Calculated properties

We ran hybrid DFT (HSE06) on Na$_2$ReF$_6$ (P$\bar{3}$m1, no. 164) and found that its magnetic moment is 0.33 μ_B/atom.

We ran DFT (r2SCAN) on ThPS (P4/nmm, no. 129) and found that its magnetic moment is 0.00 μ_B/atom.

We ran AM05 on Pt2NiZn (I4/mmm) (spins ferromagnetic) and found that its magnetic moment is 0.24 μ_B/atom.

Experiment gives unstrained MnCo2Sn (Fm-3m) a saturation moment per atom of 1.27 μB (saturation magnetisation). We ran DFT (r2SCAN) on MnCo2Sn (Fm-3m) (+1.5% biaxial strain in the (001) plane) and found that its magnetic moment is 1.31 μ_B/atom.

When Sc$_3$RuC$_4$ (Immm, no. 71) is calculated with DFT (r2SCAN), the magnetic moment is 0.00 μ_B/atom.

When PtGa2 (I4/mcm) is calculated with DFT (r2SCAN), the magnetic moment is 0.00 μ_B/atom.

When ScIn5S4 (P-3) is calculated with r²SCAN+rVV10, the magnetic moment is 0.00 μ_B/atom.

When LaOsSbO$_6$ (P312, no. 149) is calculated with optPBE-vdW, the magnetic moment is 0.22 μ_B/atom.